Calculated properties

Within r²SCAN, CoPt4Cu5 in P-1 is found to have an on-site magnetic moment m_Co of 2.27 μB.
ScCrO4 in C222_1 was studied in r2SCAN+U, where its on-site magnetic moment m_Cr equals 0.78 μB.
Hf3Co4Zn in R-3m was studied in r²SCAN, where its on-site magnetic moment m_Zn equals -0.06 μB.
Within r²SCAN, FeCoAs in F-43m is found to have an on-site magnetic moment m_Fe of 3.05 μB and an on-site magnetic moment m_Co of 1.04 μB.
Within r2SCAN+U+rVV10, KSrCrCl6 in P-31c is found to have an on-site magnetic moment m_Cr of 2.75 μB.
Within r2SCAN+U, MgNi2O4 in I4_1/amd is found to have an on-site magnetic moment m_Ni of 0.98 μB.
Within r2SCAN+rVV10, C12H36Cl2MoP4 in I-42m is found to have an on-site magnetic moment m_Mo of 1.24 μB and an on-site magnetic moment m_Cl of 0.07 μB.
Sr3Fe2TcO9 in C2/m was studied in r2SCAN+U, where its on-site magnetic moment m_Tc equals -0.50 μB.
Ni3FeSe4 in P-43m was studied in r²SCAN, where its on-site magnetic moment m_Ni equals -0.70 μB, its on-site magnetic moment m_Fe equals 2.70 μB and its on-site magnetic moment m_Se equals -0.08 μB.
Ni2P5O16 in P2/c was studied in r2SCAN+U, where its on-site magnetic moment m_Ni equals 0.96 μB.
Mn3FeSi4 in R3 was studied in r²SCAN, where its on-site magnetic moment m_Mn equals 2.11 μB and its on-site magnetic moment m_Fe equals 1.57 μB.
Within r²SCAN, Ti2CoPt in P4/mmm is found to have an on-site magnetic moment m_Ti of -0.39 μB, an on-site magnetic moment m_Co of 1.39 μB and an on-site magnetic moment m_Pt of -0.10 μB.
Within r2SCAN+U, KCrF6 in R-3 is found to have an on-site magnetic moment m_Cr of 0.87 μB.
Within r2SCAN+U, CsBaNpO4 in I4mm is found to have an on-site magnetic moment m_Np of 1.74 μB.
Within r2SCAN+U, Ni2CrSnO6 in R3 is found to have an on-site magnetic moment m_Cr of 2.29 μB.
brownmillerite Ca2MnAlO5 was studied in r²SCAN, where its on-site magnetic moment m_Mn equals 3.28 μB.
EuAtCl in Pnma was studied in r2SCAN+rVV10, where its on-site magnetic moment m_Eu equals 6.90 μB and its on-site magnetic moment m_At equals -0.04 μB.
EuPd(IO3)4 in P1 was studied in r²SCAN, where its on-site magnetic moment m_Eu equals 6.55 μB and its on-site magnetic moment m_Pd equals 0.16 μB.
L10 FePd in P4/mmm was studied in r²SCAN, where its on-site magnetic moment m_Fe equals 3.26 μB and its on-site magnetic moment m_Pd equals 0.37 μB. Experiment gives it an ordered moment of 3.01 μB (for Fe, extrapolated from room temperature to 0 K, by neutron diffraction) and an ordered moment of 0.3 μB (for Pd, extrapolated from room temperature to 0 K, by neutron diffraction).
Within r²SCAN, cubic Laves phase YCo2 in Fd-3m is found to have an on-site magnetic moment m_Y of -0.33 μB and an on-site magnetic moment m_Co of 1.47 μB.
Sr3Al2TiO9 in P-3m1 was studied in r²SCAN, where its on-site magnetic moment m_Ti equals -0.05 μB.
Sr6MnIn(BO3)6 in P-1 was studied in r2SCAN+U, where its on-site magnetic moment m_Mn equals 3.39 μB.
Within r2SCAN+U, TlBe2NpCl8 in R-3 is found to have an on-site magnetic moment m_Np of 3.72 μB.
Within r²SCAN, Eu(SO4)F in Pnma is found to have an on-site magnetic moment m_Eu of 5.90 μB.
Within r2SCAN+U+rVV10, RbCuMnBr6 in C2 is found to have an on-site magnetic moment m_Cu of 0.48 μB and an on-site magnetic moment m_Mn of 4.02 μB.
Within r²SCAN, Na2CrVSe4 in P2/m is found to have an on-site magnetic moment m_Cr of 2.99 μB and an on-site magnetic moment m_V of 1.88 μB.
Within r²SCAN, K2BaYF8 in I-4m2 is found to have an on-site magnetic moment m_F of 0.13 μB.
CeGeOSe2 in P2_1/m was studied in r²SCAN, where its on-site magnetic moment m_Ce equals 0.49 μB and its on-site magnetic moment m_O equals -0.03 μB.
BaPu(PO4)2 in C2/m was studied in r²SCAN, where its on-site magnetic moment m_Pu equals 3.53 μB.
Within r²SCAN, ScMgB in R-3m is found to have an on-site magnetic moment m_Sc of 0.14 μB.
CaFeAl3 in Pm-3m was studied in r²SCAN, where its on-site magnetic moment m_Ca equals 0.08 μB and its on-site magnetic moment m_Fe equals 0.98 μB.
Na3Pu2TiS6 in C2/m was studied in r²SCAN, where its on-site magnetic moment m_Pu equals 4.71 μB and its on-site magnetic moment m_Ti equals 0.86 μB.